Calculated properties

We ran rev-vdW-DF2 on monoclinic AlBiS (space group C2/m) and found that its calculated minimum vertical band gap is 0.616 eV. When orthorhombic Li5PS4Cl2 (space group Amm2) (uniaxial strain ∥ [010]: -4.5%, transverse dimensions constant) is calculated with HSE06@PBE, the calculated minimum vertical band gap is 3.719 eV. We ran TASK on triclinic BaCuO4 (space group P-1) and found that its calculated minimum vertical band gap is 1.232 eV. When cubic Li2BeSi (space group F-43m) is calculated with HSE06 hybrid DFT, the calculated minimum vertical band gap is 1.446 eV. We ran HSE06+D3 on monoclinic AgGaP2S6 (space group C2) and found that its calculated minimum vertical band gap is 2.480 eV and its hole effective mass (harmonic mean over directions) is 0.845 m_e. We ran HSE06 hybrid DFT on an isolated sheet of potassium monoxide (K2O) and found that its calculated minimum vertical band gap is 1.515 eV. We ran HISS+SOC on monoclinic SnGe5S2Te4 (space group Cm) and found that its calculated minimum vertical band gap is 0.775 eV. When trigonal Mg2HgZn5S8 (space group P3m1) is calculated with GW (G0W0 from PBEsol), the calculated minimum vertical band gap is 2.018 eV. When orthorhombic dimagnesium silicate (Mg2SiO4) (space group Cmc2_1) (under 5 GPa pressure) is calculated with PBE0, the calculated minimum vertical band gap is 7.827 eV. Experiment gives Mg2SiO4 (forsterite, Pnma) at ambient pressure a band gap of 8.7 eV (300 K, normal-incidence specular reflectance). When Rb2NaLiS2 (space group P-4m2) is calculated with evGW@r2SCAN, the calculated minimum vertical band gap is 5.318 eV. We ran HSEsol on the (1 1 0) surface of B-tantalum(V) oxide (9.1 Å thin film) and found that its calculated minimum vertical band gap is 4.442 eV. In the lab, bulk Ta2O5 (Amm2) shows a band gap of 4.0 eV (powder, diffuse reflectance). We ran DFT (PBEsol) on monoclinic Ca2HgO2Cl2 (space group C2/m) and found that its calculated minimum vertical band gap is 3.571 eV.